How well do first-principles methods describe kyanite (Al2SiO5) (P-1)?

Density. Experiment gives 3.6 g/cm³ (kyanite, from specific gravity). Calculations give 3.69 g/cm³ with r2SCAN+rVV10, 3.67 g/cm³ with HSE06 hybrid DFT, 3.636 g/cm³ with DFT (PBEsol), 3.67 g/cm³ with r2SCAN meta-GGA, 3.534 g/cm³ with DFT (PBE), 3.74 g/cm³ with r2SCAN0 and 3.67 g/cm³ with PBE0.

Transverse speed of sound. Measurements give 5.371 km/s (polycrystal, 97.6% dense, ultrasonic pulse transmission). Calculations give 6.05 km/s with r2SCAN meta-GGA.

Volume. Experiment gives 9.19 Å³/atom (diffraction). Calculations give 9.516 Å³/atom with MACE-MPA-0 (machine-learned potential), 9.087 Å³/atom with rigid-ion Morse (force field), 9.477 Å³/atom with SevenNet-l3i5 (machine-learned potential), 9.17 Å³/atom with HSE06 hybrid DFT, 9.279 Å³/atom with SevenNet-0+D3(BJ) (machine-learned potential), 9.519 Å³/atom with DFT (PBE), 9.327 Å³/atom with PBE+D3, 9.17 Å³/atom with PBE0, 9.191 Å³/atom with PET-MAD-S 1.6 (machine-learned potential), 9.17 Å³/atom with r2SCAN meta-GGA, 9.101 Å³/atom with PET-MAD-S 1.6+D3(BJ) (machine-learned potential), 9.477 Å³/atom with PET-OMat-S (machine-learned potential), 9.25 Å³/atom with DFT (PBEsol) and 9.25 Å³/atom with PET-OMAD-S (machine-learned potential).

Formation energy. Experiment gives -2594 kJ/mol, or -3.3607 eV/atom (formation enthalpy, kyanite, 298 K) and -2593.7 kJ/mol, or -3.3602 eV/atom (formation enthalpy, kyanite, 298 K). Calculations give -3.089 eV/atom with MACE-MPA-0 (machine-learned potential), -2.952 eV/atom with PBE+D3, -3.074 eV/atom with PBE0, -3.168 eV/atom with MACE-MPA-0+D3(BJ) (machine-learned potential), -3.287 eV/atom with r2SCAN0, -3.264 eV/atom with r2SCAN+rVV10, -3.03 eV/atom with DFT (PBEsol), -3.007 eV/atom with SevenNet-l3i5+D3(BJ) (machine-learned potential), -2.927 eV/atom with SevenNet-l3i5 (machine-learned potential), -3.207 eV/atom with r2SCAN meta-GGA, -2.963 eV/atom with SevenNet-0 (machine-learned potential), -3.061 eV/atom with HSE06 hybrid DFT and -2.9 eV/atom with DFT (PBE).

Poisson's ratio. Experiment gives 0.241 (polycrystal, 97.6% dense, ultrasonic Vp/Vs at 0.2 GPa). Calculations give 0.22 with r2SCAN meta-GGA.

Heat capacity at 300 K. Experiment gives 121.71 J/(mol K) (heat capacity, kyanite, 298 K), 121.8 J/(mol K) (heat capacity, kyanite, 298 K) and 121.1 J/(mol K) (heat capacity, kyanite, 296.3 K). Calculations give 123.2 J/(K mol Al2SiO5) with first-order quasi-harmonic phonons in HSE06 (with r2SCAN's k-mesh correction).

Shear modulus. Measurements give 96.6 GPa (kyanite, 298 K). Calculations give 123.2 GPa with DFT (PBEsol), 136 GPa with r2SCAN+rVV10, 131.6 GPa with PET-MAD-S 1.6+D3(BJ) (machine-learned potential), 114.3 GPa with rigid-ion Morse (force field), 134 GPa with r2SCAN meta-GGA and 132 GPa with HSE06 hybrid DFT.

Longitudinal speed of sound. In the lab it is 9.211 km/s (polycrystal, 97.6% dense, ultrasonic pulse transmission). Calculations give 10.1 km/s with r2SCAN meta-GGA.

Lattice thermal conductivity at 300 K. Experiment gives 14.2 W/(m K) (thermal conductivity, kyanite, polycrystal, 298 K) and 12.3 W/(m K) (thermal conductivity, polycrystal, 308 K, steady-state). Calculations give 22.06 W/(m K) with Boltzmann equation in the hybrid HSE06, by the Boltzmann equation in HSE06, 25.5 W/(m K) with Boltzmann equation in r2SCAN+rVV10, 23 W/(m K) with r2SCAN meta-GGA, 21.16 W/(m K) with Boltzmann equation in PET-MAD, on a structure that the potential relaxed and DFT didn't, by the Boltzmann equation in a learned potential and 23.4 W/(m K) with Boltzmann equation in r2SCAN.

Static dielectric constant. Experiment gives 7.8 (kyanite) and 7.18 (kyanite, natural mineral). Calculations give 8.1 with PBE0 and 8.1 with r2SCAN meta-GGA.